DFT results

HSE06 predicts that Na2Al2As3 (P21/c) (+1.2% biaxial strain in the (010) plane) has a unit-cell edge length a of 13.28 Å, a cell parameter along the b axis of 6.687 Å, a unit cell dimension c of 14.65 Å, a ρ_calc of 3.316 g/cm^3, a mean nearest-neighbour (NN) spacing of 2.616 Å and a smallest first-neighbour distance of aluminum of 2.447 Å. When Na2Al2As3 (P21/c) is measured, a = 13.114, b = 6.71, c = 14.448 Å (diffraction structure determination, on the paper's own axes).
HSE06 gives a Cd substitutional on Zn (Cd_Zn) (site 4 of 4) in monoclinic HgZn2SeTe2 (Pm) (x_Cd = 12.5%) a unit-cell edge length a of 7.579 Å, a cell parameter along the b axis of 4.371 Å, a unit cell dimension c of 10.68 Å, an average nearest-neighbor distance at the 4-coordinate dopant site of 2.781 Å and a volume change per atom of 1.657 %.
PBE predicts that A15 Mo3Al (Pm-3n) has a unit-cell edge length a of 4.969 Å. Experiment gives Mo3Al (Pm-3n) a = 4.95 Å (A15).
PBEsol gives tetragonal YMnRuGe2 (I-4m2) a unit-cell edge length a of 3.993 Å, a unit cell dimension c of 10.55 Å, a ρ_calc of 7.705 g/cm^3 and a mean nearest-neighbour (NN) spacing of 2.560 Å.